Crystal & Symmetry & System & expt. & Theory & Bulk modulus K [GPa] \\
\hline
CTe$_2$ & Cmce & pressure: 4 GPa & - & rVV10 & 25 \\
ScZnGa5 & P4/mmm & - & - & r2SCAN & 73 \\
Al$_6$Ti & C2/m & - & - & HSE06 & 91 \\
Cu$_2$RhMg$_2$ & R$\bar{3}$m & - & - & r2SCAN & 102 \\
AlGe$_2$VO$_8$ & Cmmm & - & - & r2SCAN+rVV10 & 246 \\
Ca3Ga3SbSi2O14 & P321 & - & - & r2SCAN & 116 \\
Cu$_6$YO$_8$Cl & Fm$\bar{3}$m & - & - & r2SCAN & 157 \\
AuZrMg$_2$ & I4/mmm & in the unit cell of Mg$_2$ZrCu & - & PBEsol & 101 \\
KNO$_2$ & Cm & - & - & r2SCAN & 16 \\
SbP$_2$O$_6$F$_2$ & P$\bar{3}$ & - & - & r2SCAN+rVV10 & 27 \\
Na2TeBr4I2 & C2/m & - & - & PET-OMAD-S+D3(BJ) (machine-learned potential) & 21 \\
Al$_2$SrH$_2$ & P$\bar{3}$m1 & - & - & r2SCAN & 45 \\
MnVTa & Imma & - & - & r2SCAN & 189 \\
GaRuV$_2$ & Immm & - & - & r2SCAN & 173 \\
Ta24W7Fe & Fmmm & - & - & r2SCAN & 220 \\
Al$_{20}$Mg$_2$Na$_4$O$_{33}$F$_2$ & R$\bar{3}$m & - & - & r2SCAN & 130 \\
Ge$_7$Se$_{12}$Cl$_4$ & P$\bar{4}$ & - & - & r2SCAN+rVV10 & 15 \\
NbC & P6$_3$/mmc & - & NbC (Fm-3m): bulk modulus = 281 GPa (powder, synchrotron X-ray diffraction in a diamond anvil cell to 38 GPa) & r2SCAN & 311 \\
PtSi & Cmcm & - & - & r2SCAN & 138 \\
Rb$_3$OI & Pm$\bar{3}$m & - & - & SevenNet-0 (machine-learned potential) & 13 \\
Zn$_7$Pt & Fm$\bar{3}$m & - & - & r2SCAN & 122 \\
Au$_5$PtV$_4$N$_2$ & P$\bar{6}$m2 & - & - & r2SCAN & 178 \\
Nb$_4$FeCu$_8$Y$_3$Sr$_8$O$_{32}$ & Imm2 & - & - & r2SCAN+U & 135 \\
ScLi$_2$O$_2$F & P$\bar{3}$m1 & - & - & PET-OMAD-S (machine-learned potential) & 96 \\